Simulation summary

## Fe2Pt8In [C2/m]
r²SCAN results
atomic volume: 15 Å³ per atom

## ZrRhIn [P-62m]
r²SCAN results
atomic volume: 19 Å³ per atom

## orthorhombic ZnCl2
r2SCAN+rVV10 results
atomic volume: 24 Å³ per atom
expt.: ZnCl2 (P21/c): volume = 25.33 Å³/atom (diffraction)

## PbAl2ZrO6 [P-3m1]
MACE-MPA-0 (machine-learned potential) results
atomic volume: 12 Å³ per atom

## Li2Fe(PO4)2 [P-1]
r2SCAN+U results
atomic volume: 11 Å³ per atom

## C4H10NO5P [P-1]
r2SCAN+rVV10 results
atomic volume: 9 Å³ per atom
expt.: volume = 9.61 Å³/atom (293 K, diffraction)

## TiPdNi4 [F-43m], +1.2% uniaxial strain along [001]
GGA-PBEsol results
atomic volume: 12 Å³ per atom

## RuCu3Co5 [I-4m2]
r²SCAN results
atomic volume: 14 Å³ per atom

## Ga4AlP4As [Imm2], +0.8% biaxial strain in the (010) plane
BEEF-vdW results
atomic volume: 22 Å³ per atom

## MnVO3-I
r2SCAN+U results
atomic volume: 11 Å³ per atom

## Ra2MnNpO6 [Fm-3m]
r2SCAN+U results
atomic volume: 16 Å³ per atom

## epsilon-InSe [P-6m2]
CHGNet 0.3.0+D3(BJ) (machine-learned potential) results
atomic volume: 29 Å³ per atom

## Bi4GeTe7 [P-3m1]
r2SCAN+D4 results
atomic volume: 34 Å³ per atom

## KHgIn3 [I4mm]
r²SCAN results
atomic volume: 29 Å³ per atom

## Mn2Ge [P63/mmc]
PET-OMat-S (machine-learned potential) results
atomic volume: 13 Å³ per atom

## NbSi2 [Cmcm], +2.4% (001) biaxial strain
r²SCAN results
atomic volume: 16 Å³ per atom
expt.: unstrained NbSi2 (P6222): volume = 14.60 Å³/atom (diffraction)